Within r2SCAN, a (100)-oriented surface of HgZn₄S₃Se₂ (space group Imm2, No. 44) (film thickness 5.9 Å) is found to have a surface energy of 0.46 J/m2.
SrO2 (space group I4/mmm) was studied in r2SCAN, where its bulk modulus equals 86 GPa.
Within r2SCAN, Ca2La3Sn3 (space group P63/mcm) is found to have a field gradient Vzz (Ca) of 0.19 ×10²¹ V/m², a field gradient's asymmetry (Ca) of 0.00, a quadrupole coupling size (Ca) of 0.186 MHz, a highest NQR line (Ca) of 0.040 MHz, a field gradient Vzz (La) of -7.61 ×10²¹ V/m² and a field gradient's asymmetry (La) of 0.76.
Within r2SCAN+U, Fr₂RbCoF₆ (space group Immm, No. 71) is found to have a volume of 19.9 Å³/atom.
Within r2SCAN, M-type LuTaO4 (space group C2/c) is found to have a mean on site force constant (Lu) of 217 N/m, a mean on site force constant (Ta) of 619 N/m and a mean on site force constant (O) of 239 N/m.
TiTe3 (space group P21/m) was studied in r2SCAN+D3(BJ), where its density of states within about 0.4 eV of the Fermi level equals 0.335 states/eV per atom.
Within r2SCAN and HSE06, AgPdF4 (space group C2/m) is found to have a strongest infrared line of 523 cm-1, a strongest infrared line's intensity of 722 km/mol, a total infrared intensity of 1391 km/mol and a highest polar longitudinal frequency of 593 cm-1.
Within r2SCAN + SOC, valence-band holes in orthorhombic bismuth titanate (space group Aea2, No. 41) (remark: The holes are so heavy that they may hop rather than move in bands, which the calculation assumes) is found to have a Seebeck coefficient at 900 K (doping 1e+18 per cm³) of 823 μV/K, a Seebeck coefficient at 900 K (doping 1e+19 per cm³) of 624 μV/K, a Seebeck coefficient at 900 K (doping 1e+20 per cm³) of 426 μV/K and a Seebeck coefficient at 900 K (doping 1e+21 per cm³) of 225 μV/K.
Within r2SCAN, MnAl₂Si (space group P6₃/mmc, No. 194) is found to have a largest atomic moment of 0.81 μB, a magnetisation of 0.00 T, a size of the spin polarisation at Fermi level of 0.00 % and a lead of parallel spins over the best other order of -12 meV per magnetic atom.
Within r2SCAN, Sc6CuP2 (space group P-62m) is found to have an interband ε2 (3 eV) of 9.1 and an interband ε2 (5 eV) of 8.4.
C₂₈H₁₂F₄N₄O₂S₂ (space group P-1, No. 2) (under 4 GPa pressure) was studied in HSE06+D3 (remark: doubtful), where its electron effective mass equals 1.30 m_e.
Ba2AgAuO4 (space group C2/m) was studied in CAM-B3LYP, where its lowest optical phonon at the zone centre (negative if imaginary) equals 49.10 cm⁻¹.
Palladium substituting for aluminum in Ag₂Al₂Se₃S (space group C2, No. 5) was studied in r2SCAN, against HSE06's band edges, where its defect's donor level, below the conduction-band bottom equals 1.98 eV, its defect's acceptor level, above the valence-band top equals 1.23 eV and its defect's deepest level, from the nearer band edge equals 1.23 eV.
Within r2SCAN, a (20-1)-oriented surface of Dy₄Mg₃Co₂ (space group P2/m, No. 10) is found to have a work function of 2.87 eV.
Within r2SCAN, LaNi₃PdGa (space group P2/m, No. 10) is found to have a nearest neighbours (Ni–Ni) of 2.43 Å, a nearest neighbours (Ni–Ga) of 2.45 Å, a nearest neighbours (Pd–Ga) of 2.60 Å and a nearest neighbours (La–Ni) of 2.90 Å.
Within PBEsol, a (100)-oriented surface of CoPtNi₂ (space group I-4m2, No. 119) (film thickness 7.2 Å) is found to have a work function of 5.12 eV.
Within r2SCAN, Pt3Cu2Zn (space group P-3m1) is found to have a field gradient Vzz (Zn) of 0.25 ×10²¹ V/m², a field gradient's asymmetry (Zn) of 0.00, a quadrupole coupling size (Zn) of 0.750 MHz and a highest NQR line (Zn) of 0.225 MHz.
Phosphorus substituting for sulfur in Th₂S₅ (space group Pbcn, No. 60) (Wyckoff 8d, x = 0.1, y = 0.4, z = 0.15) was studied in r2SCAN with HSE06 band edges, where its emission width at 300 K (electron capture at charge 0) equals 0.38 eV.
A (211)-oriented surface of thorium(IV) phosphide (space group I-43d, No. 220) was studied in r2SCAN (remark: may be polar), where its surface energy equals 1.31 J/m2.
Within r2SCAN+U, CdMn₂SnO₆ (space group R3, No. 146) is found to have a field gradient Vzz (Cd) of 6.70 ×10²¹ V/m², a field gradient's asymmetry (Cd) of 0.00, a field gradient Vzz (Sn) of 5.31 ×10²¹ V/m² and a field gradient's asymmetry (Sn) of 0.00.
C15 EuRh₂ was studied in PBEsol+SOC, where its density of states within about 0.2 eV of the Fermi level equals 2.455 states/eV per atom, its largest spin moment on one atom equals 6.361 μB and its largest orbital moment on one atom, in size equals 0.637 μB.
Within r2SCAN+rVV10, Sc2BiTe (space group R-3m) is found to have a shear modulus of 38.6 GPa, a Young's modulus of 97.2 GPa, a Poisson ratio of 0.26, a density of 6.81 g/cm³, a hydrostatic bulk modulus of 66.9 GPa and a universal anisotropy index of 1.3.
Within r2SCAN, Nb₃Au (space group Pm-3n, No. 223) is found to have a volume of 17.8 Å³/atom. In experiments on Nb3Au (Pm-3n), the volume is 17.73 Å³/atom (diffraction).
Within r2SCAN, BeZnGe₂As₄ (space group I-4, No. 82) is found to have an electron Frohlich coupling of 0.077, an electron polaron binding of 2.6 meV, an electron polaron mass of 0.22 m_e, a hole Frohlich coupling of 0.091, a hole polaron binding of 3.1 meV and a mean longitudinal polar phonon of 34 meV.
Within r2SCAN, Ra₂La₄CuPtO₁₀ (space group Cmmm, No. 65) is found to have a sizes of spin moments (with spin-orbit coupling, Cu) of 0.60 μB and a net spin moment (with spin-orbit coupling) of 1.00 μB per formula unit.
Within HSE06, V₄GaSn (space group P4/mmm, No. 123) is found to have a formation energy of -0.22 eV/atom.
A zinc vacancy in barium zinc fluoride (space group Cmc2₁, No. 36) was studied in HSE06 (remark: further charges may be stable), where its transition level above valence band (0/-2) equals 0.87 eV and its transition level below conduction band (0/-2) equals 6.26 eV.
Within PET-OMAD-S (machine-learned potential), In₂SbTe (space group P4/mmm, No. 123) (remark: without LO-TO splitting) is found to have a highest zone-center phonon of 132 cm-1.
AuCu₄In (space group F-43m, No. 216) was studied in PET-OMat-S (machine-learned potential), where its volume equals 14.5 Å³/atom.
Within r2SCAN+U+rVV10, CdI2-type nickel dioxide is found to have an energy above hull of 156 meV/atom and a density of 5.21 g/cm³.
Within PBEsol, a (100)-oriented surface of UNi₂As₂ (space group P4/nmm, No. 129) (film thickness 4.1 Å) is found to have a mean distance to the nearest neighbour of 2.426 Å, a distance between the film's outermost nuclei of 2.839 Å and a shortest distance between two atoms of 2.363 Å.
CaTiPb₂O₆ (space group P4mm, No. 99) (+1.5% isotropic strain within the (001) plane) was studied in PBEsol, where its calculated band gap equals 0.69 eV.